At the HSE level, Ga3NAs2 in P3m1, No. 156 (+2.4% biaxial strain in the (10-10) plane) shows a computed band gap of 0.00 eV.

At the WC level, Ag4Au5Zn in P2/m, No. 10 (-0.5% uniaxial strain along [100]) shows a computed band gap of 0.00 eV.

At the HSE level, Sr2CuO2Se in P4/mmm, No. 123 shows a computed band gap of 1.85 eV.

At the r²SCAN level, Mg2AuAlTe4 in I-42m, No. 121 (on the lattice of Mg2AgAlTe4) shows a computed band gap of 1.57 eV.

According to LDA (VWN), Ru4Pd4Ni in I4/mmm (+2% uniaxial strain along [001]) has a computed band gap of 0.00 eV.

At the MGGAC level, ordered CdGe0.5Si0.5Sb2 in I-4, No. 82 (at 3 GPa) shows a computed band gap of 1.07 eV.

According to HSEsol, C8H6N2O2S4 in P-1, No. 2 has a computed band gap of 1.94 eV.

At the TM level, an ultrathin sheet of Zr3S2Se4 in C2/m, No. 12 (2 layers) shows a computed band gap of 0.67 eV.

According to r²SCAN, RbZr5Ta2N8 in R-3m, No. 166 has a computed band gap of 0.00 eV.

According to HSE, Ti5Cu3Al2 in P3m1, No. 156 has a computed band gap of 0.00 eV.

According to HSE, a disordered solid solution of Ni0.375Mg0.625O in Fm-3m, No. 225 has a computed band gap of 5.00 eV.

According to HSE, AgTaP2O6(P2O7) in P2_12_12_1, No. 19 has a computed band gap of 3.69 eV.

At the GGA-PBEsol level, VCu2Ge in I4/mmm, No. 139 (-1% uniaxial strain along [110]) shows a computed band gap of 0.00 eV.

According to HSE, HgZn2Se3 in Cc, No. 9 has a computed band gap of 1.44 eV.

At the OFR2 level, MnCoRhSn in Pmmm shows a computed band gap of 0.00 eV.

At the HSE level, BiNiO3 in P-1 shows a computed band gap of 1.52 eV. In the lab, it shows a band gap of 1.1 eV (triclinic distorted perovskite, powder, soft X-ray emission and absorption).

At the GW (G₀W₀@r²SCAN) level, YNbO4 in P2/c, No. 13 (on the lattice of InNbO4) shows a computed band gap of 5.31 eV. Measurements on unstrained YNbO4 (C2/c) find a band gap of 4.1 eV (powder, absorption edge and luminescence excitation).

At the HSE level, K6BaI8 in Fm-3m shows a computed band gap of 5.11 eV.

At the r²SCAN level, Y3Au2Zn2Si4 in Immm, No. 71 shows a computed band gap of 0.00 eV.

At the r²SCAN level, an ultrathin sheet of Nb2AgF12 in P-1, No. 2 (1 layer) shows a computed band gap of 0.00 eV.

At the HSE level, Li2SrAsH in Cmcm shows a computed band gap of 1.85 eV.

At the r²SCAN level, ZrFeRh4Zn2 in P4/mmm shows a computed band gap of 0.00 eV.

According to PBEsol+D3, F in Fmmm, No. 69 (at 2 GPa) has a computed band gap of 2.09 eV.

At the GW (G₀W₀@LDA) level, K2SrSnS4 in I-42m, No. 121 shows a computed band gap of 3.79 eV.

According to HSE, Mg7Mn2O10 in C2, No. 5 has a computed band gap of 2.14 eV.

At the r²SCAN level, Fe6CoPd in R-3m, No. 166 shows a computed band gap of 0.00 eV.

At the HISS level, UO3 in P6/mmm, No. 191 shows a computed band gap of 2.35 eV. In the lab, UO3 (phase not stated) shows a band gap of 2.3 eV.

According to HSE, FePdAgAu in P4mm, No. 99 has a computed band gap of 0.00 eV.

According to r²SCAN+SOC, the (001) surface plane of Hf5CN4 in I4/mmm, No. 139 (11.3 Å film) has a computed band gap of 0.00 eV.

According to SCAN, V2WNb2 in R-3m has a computed band gap of 0.00 eV.

At the r²SCAN level, Ti4MoIr3 in I4/mmm, No. 139 shows a computed band gap of 0.00 eV.

According to PBEsol+DMFT, CrCoNi2S4 in P-42m has a computed band gap of 0.00 eV.